Experimental results

Researchers measured SbPdSe (P213, 12 atoms per cell, diffraction) and found that its unit cell volume is 252.2 Å³.

Researchers measured TmIrSn (Fe2P type, P-62m, Z = 3) and found that its unit cell volume is 181.7 Å³.

When H4C3N (P21/c, Z = 4, 296 K, diffraction) is measured, the unit cell volume is 294.6 Å³.

When NbC (rock salt cubic, Fm-3m, 8 atoms per cell, powder, X-ray diffraction) is measured, the unit cell volume is 89.34 Å³.

When Cs3AlF6 (Fm-3m, Z = 4, diffraction) is measured, the unit cell volume is 810.4 Å³.

When ZrN (Fm-3m, 8 atoms per cell) is measured, the unit cell volume is 95.44 Å³.

Researchers measured Ca5Ge3 (I4/mcm, Z = 4, diffraction) and found that its unit cell volume is 886.1 Å³.

When ZnNi(CN)4 (P42/mcm, 20 atoms per cell, single crystal, 300 K, single-crystal X-ray diffraction) is measured, the unit cell volume is 359.7 Å³.

When TaMoN (P4/nmm, Z = 2, diffraction) is measured, the unit cell volume is 74.04 Å³.

Researchers measured ZrO2 (cubic fluorite, Fm-3m, Z = 4, 2388 K, in reducing atmosphere) and found that its unit cell volume is 144.2 Å³.

Researchers measured Sr3ZnNb2O9 (hexagonally ordered perovskite, P-3m1, Z = 1, ceramic) and found that its unit cell volume is 192.8 Å³.

Researchers measured KClO2 (Cmcm, Z = 4, 293 K, diffraction) and found that its unit cell volume is 289.1 Å³.

When BaZrO3 (cubic, Pm-3m, Z = 1) is measured, the unit cell volume is 73.61 Å³.

Researchers measured Cr2O3 (R-3c, hexagonal axes, 30 atoms per cell, diffraction) and found that its unit cell volume is 289.8 Å³.

Researchers measured GdRu4P12 (Im-3, 34 atoms per cell, powder XRD) and found that its unit cell volume is 519.2 Å³.

When EuTe (NaCl type, Fm-3m, Z = 4, 298 K) is measured, the unit cell volume is 287.5 Å³.